Computed values

compound  space group  system  functional  remark  result  expt.
CsSn  P-43n  -  DFT (r2SCAN)  -  cell volume per atom 49.5 A^3/atom  volume = 47.12 Å³/atom (diffraction)
NiPSe3 (nickel phosphorus triselenide)  C2/m  -  r²SCAN+rVV10  -  root mean square displacement (RMSD) of Se along the crystallographic a axis at 298 K 0.091 Å; √⟨u_b²⟩ of Se at 298 K 0.091 Å; u_rms of Se along c at 298 K 0.109 Å  -
PtS6Br2  P-1  -  r²SCAN+rVV10  -  effective mass of holes in a direction inclined at 18° to [1−11] 0.78 m_0; effective mass of holes in a direction inclined at 17° to [11−1] 1.4 m_0; effective mass of holes in a direction inclined at 14° to [011] 2.0 m_0  -
Cu6V2S4TeSe3  Cm  +1% biaxial strain in the (001) plane  DFT (r2SCAN)  -  harmonic mean of the directional hole effective masses 0.578 m_0; strain energy Es 0.801 meV per atom; mean in-plane stress (negative in compression) 0.727 GPa  -
InHfN2  R-3m  -  DFT (r2SCAN)  -  volumetric mass density 8.84 g cm⁻³; crystal binding energy relative to isolated atoms 5.41 eV per atom; density of states at the Fermi energy 0.283 per eV per atom  -
W3MoS5Te3  P3m1  Bi substituting for Te (site 1 of 3), 1 in 9  r²SCAN+rVV10  -  substitution energy 1.03 eV  -
amorphous Si63Y25Al12 oxide  -  -  r²SCAN+rVV10  a learned potential made the glass  vibrational specific heat (harmonic, T = 500 K) 0.792 J g⁻¹ K⁻¹; vibrational specific heat (harmonic, T = 600 K) 0.837 J g⁻¹ K⁻¹  -
Ba2P2O7  P1  -  DFT (r2SCAN)  -  Ba 5p electron count per atom (filled states) 5.9; occupied Ba 5p band center relative to the valence band maximum -10.17 eV; P 3p electron count per atom (filled states) 1.1; occupied P 3p band center relative to the valence band maximum -4.82 eV; O 2p electron count per atom (filled states) 5.1; occupied O 2p band center relative to the valence band maximum -2.37 eV  -
Ti2Mn3Fe  P63/mmc  -  DFT (r2SCAN)  -  theoretical band gap 0.00 eV  -
TbPdIn(11-20) surface  P-62m  terminated by 2 In over 3 Pd  DFT (r2SCAN)  -  vacuum work function 3.95 eV  -
Ti2In5 on InGaAs2 (001)  -  -  r²SCAN with HSE06 band edges  this method failed its lab check  EF − Ev at the interface 0.60 eV  -
SrBi6O4(PO4)4  P-1  O monovacancy, Wyckoff 2i, at 0.32 0.91 0.9 in direct coordinates  r²SCAN with HSE06 band edges  further charges may be stable  no-phonon line energy for hole trapping by the defect in charge state 0 2.56 eV; Franck–Condon shift for hole capture at charge 0 1.08 eV; mean phonon energy ħω for hole capture at q = 0 43 meV; classical barrier for nonradiative hole capture in charge state 0 0.51 eV; vertical emission energy for radiative hole capture by the 0 state 1.49 eV; photoluminescence linewidth at 300 K for recombination of a valence-band hole with the defect in charge state 0 0.61 eV  -
MgGa2SiAs4  I-42m  As monovacancy  r²SCAN with HSE06 band edges  -  unpaired-electron count n_unp at a net charge of +1 0.00; unpaired-electron count n_unp at a net charge of 0 1; unpaired-electron count n_unp at a net charge of -1 0.00; unpaired-electron count n_unp at a net charge of -2 1  -
La4P3O4  Amm2  -  DFT (r2SCAN)  -  formation enthalpy -2.77 eV per atom  -
Sr2BiCmO6  P21/c  -  DFT (r2SCAN)  -  net magnetic moment 0.00 μB per formula unit  -
Sr3AlSb3  Cmce  -  HSE06 with spin–orbit coupling  -  S (undoped, τ ∝ 1/DOS, 600 K) -326 μV/K; S (undoped, τ ∝ 1/DOS, 900 K) -194 μV/K  -
Sr7Sb3O2  I4/mmm  -  r²SCAN+rVV10  -  interband ε2 at 0.5 eV 14; interband ε2 at 0.75 eV 9.5; interband ε2 at 1 eV 6.3; interband ε2 at 1.25 eV 2.5; interband ε2 at 1.5 eV 1.5; interband ε2 at 2 eV 0.16  -
Sr2CdO2ClBr  I4mm  constrained to the Sr2ZnO2ClBr lattice  DFT (r2SCAN)  -  lowest q = 0 optical phonon frequency ν_opt (minus sign if imaginary) -161.4 cm⁻¹; direction-averaged optical dielectric constant 3.692; isotropically averaged refractive index n(λ → ∞) 1.921; optical birefringence (extraordinary minus ordinary) 0.007  -
KCa2Ta3O10  P21/c  -  hybrid DFT (HSE06)  -  theoretical minimum vertical gap between the valence and conduction bands 4.26 eV  -
NbVW2  Immm  -  DFT (r2SCAN)  -  incompressibility 248 GPa  -
AuInSn  P4/nmm  -  vdW-DF-C09  -  average DOS within approximately ±0.2 eV of the Fermi level 0.381 states/eV per atom  -
olivine-type Ca2SiSe4  -  -  r²SCAN+rVV10  -  average Bader volume of Ca 14.2 Å3; average Bader volume of Si 8.4 Å3; average Bader volume of Se 39.5 Å3  -
BaMgF4  Cmc21  -  BLYP  -  modulus of elasticity in shear (isotropic) 27.4 GPa; polycrystalline Young's modulus E 70.5 GPa; isotropic Poisson's ratio 0.289; C11 118 GPa; C12 32.4 GPa; C13 60.1 GPa  shear modulus = 33.18 GPa (orthorhombic, 293 K, Hill average of measured single-crystal constants, ultrasonic pulse), Poisson's ratio = 0.269 (orthorhombic, 293 K, Hill average of measured single-crystal constants, ultrasonic pulse)
Bi2MgSnO6  R3  -  DFT (r2SCAN)  -  maximum Pockels coefficient r_max 18.5 pm/V; (n³r)_max 214 pm/V; maximum n³r/ε with ε along the applied field 7.00 pm/V  -
Bi2CdO6  P321  -  r²SCAN shifted to the HSE06 gap  -  refractive index in the long-wavelength limit 2.40; ε∞ 5.76; n(589 nm) 2.52; zero-frequency electronic birefringence Δn(0) 0.004; birefringence (λ = 589 nm) 0.187; direct absorption edge (α = 1 μm⁻¹) 1.21 eV  -
Zr2Be17  R-3m  -  DFT (r2SCAN)  -  rigidity modulus 152 GPa; Young's modulus 328 GPa; Poisson coefficient 0.08; volumetric mass density 3.12 g cm⁻³; hydrostatic bulk modulus 131 GPa; universal anisotropic index 0.02  Young's modulus = 310 GPa (266 K), density = 3.081 g/cm³ (X-ray density)
Y5Zn2Sn  I4/mcm  -  DFT (r2SCAN)  -  density of states at the Fermi energy 0.55 per eV per atom  -
rock-salt CdO (100)/trigonal BaMg2Bi2 (10-11)  -  -  r²SCAN+rVV10  -  ideal work of separation 0.99 J/m^2; shortest interatomic distance across the interface 1.99 Å  -
Rb2CmO3  C2/m  -  DFT (r2SCAN)  -  site-projected magnetic moment of curium 5.90 μB  -
Rb2CaCrCl6  I4/mmm  -  r²SCAN+U+rVV10  -  energy above the hull (EAH) 21 meV per atom; volumetric mass density 2.87 g cm⁻³  -
LaGaOS2  Pbcm  (011) surface, ending in GaS over La, from the bulk band edges  DFT (r2SCAN)  -  CBM depth below vacuum 3.05 eV  -
Ba3Ga2  P4/mbm  neutral H interstitial, 40-atom cell  r²SCAN+SOC  -  average DOS within approximately ±0.4 eV of the Fermi level 1.068 states/eV per atom  -